DFT results

| compound | symmetry | case | functional | remark | result | lab value |
|---|---|---|---|---|---|---|
| La7NBr12 | No. 148 | - | r2SCAN+rVV10 | - | local magnetic moment on N -0.08 μB | - |
| YBO2Te | No. 36 | T = 300 K | DFT-r2SCAN | - | median heat-carrier speed in the least thermally conductive direction 1.9 km/s | - |
| LaAg2Al2 | No. 139 | - | DFT-PBEsol | - | ΔE_f -0.4 eV/atom | - |
| Ni3P2Se8 | No. 164 | - | r2SCAN+rVV10 | - | V_zz at the Ni nucleus -13.7 ×10²¹ V/m²; Ni quadrupolar asymmetry parameter η_Q 0.08; Ni quadrupolar coupling constant C_Q (absolute value) 53.7 MHz; position of the highest-frequency peak in the nickel NQR spectrum 26.9 MHz; V_zz at the P nucleus -2.88 ×10²¹ V/m²; P quadrupolar asymmetry parameter η_Q 0.00 | - |
| BiI3 | No. 162 | Cr_Bi defect, atomic chemical potentials pinned by the products of host decomposition | r2SCAN+rVV10 with HSE06 band edges | - | formation energy (E_F = E_g/2) 0.27 eV | - |
| TeBiI | No. 156 | - | rVV10 | without LO-TO splitting | highest-frequency Γ mode without LO–TO splitting 143 cm⁻¹ | highest zone-centre phonon 150 cm⁻¹ (trigonal layered ambient-pressure phase, single crystal, polarised Raman spectroscopy) |
| non-crystalline tin zinc germanium oxide (Sn0.52Zn0.28Ge0.2O1.72) | - | - | r2SCAN with HSE06's shift | a learned potential made the glass | refractive index (633 nm) 2.005 | - |
| 2H-MoS2 | No. 194 | As_Mo defect | DFT-HSE06 | - | E(0/-) - E_VBM 0.35 eV; E_CBM - E(0/-) 1.11 eV | - |